First-principles data

Task: estimate the PET-OMat-S (machine-learned potential) result for B19 TiAu (space group #51) (ε_[010] = -0.75%, uniaxial).
Answer: cell volume per atom 17.1 Å³ per atom
In the lab, unstrained TiAu (Pm-3m) shows a volume of 17.23 Å³/atom (diffraction).

Q: What does PBEsol give for InAlPAs (space group #25) ((001) in-plane biaxial strain of +2%)?
A: The cell volume per atom is 24.4 Å³ per atom.

Task: estimate the LDA result for CaYSe2 (space group #166) ((0001) in-plane biaxial strain of +3%).
Answer: cell volume per atom 23.9 Å³ per atom

Task: estimate the HSE06 result for Sc3MoO6 (space group #148).
Answer: cell volume per atom 11.9 Å³ per atom

Q: What does PBEsol give for Ag2CuSiTe4 (space group #121) (ε_[001] = +3%, uniaxial)?
A: The cell volume per atom is 27.9 Å³ per atom.

Task: estimate the r²SCAN+rVV10 result for U2TiSe6 (space group #12).
Answer: cell volume per atom 27.9 Å³ per atom

Q: What does r2SCAN give for MgAl30O45 (space group #146)?
A: The cell volume per atom is 8.8 Å³ per atom.

Q: What does HSE06 give for cubic SrVO3 (space group Pm-3m)?
A: The cell volume per atom is 11.0 Å³ per atom.
As measured, it has a volume of 11.35 Å³/atom (diffraction).

Task: estimate the r2SCAN result for Fe3Al (triiron aluminide) (space group #139).
Answer: cell volume per atom 12.1 Å³ per atom

Q: What does r2SCAN give for Sr5VN5 (space group #57)?
A: The cell volume per atom is 18.1 Å³ per atom.

Q: What does r2SCAN give for simple cubic antimony?
A: The cell volume per atom is 29.6 Å³ per atom.
Measurements on it find a volume of 31.55 Å³/atom (diffraction).

Q: What does r2SCAN give for CrNi2Ir (space group #119)?
A: The cell volume per atom is 11.9 Å³ per atom.

Task: estimate the HSE06 result for Na3Si3N5 (space group #4).
Answer: cell volume per atom 11.3 Å³ per atom

Q: What does PET-OMat-S (machine-learned potential) give for CoNi5 (space group #189)?
A: The cell volume per atom is 10.8 Å³ per atom.

Q: What does r²SCAN+U give for Ba2GdCu3O6 (space group P4/mmm)?
A: The cell volume per atom is 14.8 Å³ per atom.

Q: What does r2SCAN give for TiCrCo2 (space group #123)?
A: The cell volume per atom is 12.4 Å³ per atom.